First-principles data

ordered TaW0.5Mo0.5P2 (space group P3m1, trigonal) was studied in PBEsol+DMFT, where its electronic specific heat coefficient equals 4.404 mJ/(mol K²).
C54 titanium disilicide (TiSi2) was studied in PBEsol+DMFT, where its electronic specific heat coefficient equals 2.895 mJ/(mol K²). Experimentally, it has a Sommerfeld coefficient of 3.36 mJ/(mol K²) (from 1.6 to 22 K, from the heat capacity, on a single crystal).
a FePdSb4(0 1 0) slab (space group P21/c, monoclinic) (6.4 Å slab) was studied in PBEsol+DMFT, where its electronic specific heat coefficient equals 15.780 mJ/(mol K²).
FeGa (space group Pm-3m) (on the lattice of FeAl) was studied in PBEsol+DMFT, where its electronic specific heat coefficient equals 13.636 mJ/(mol K²).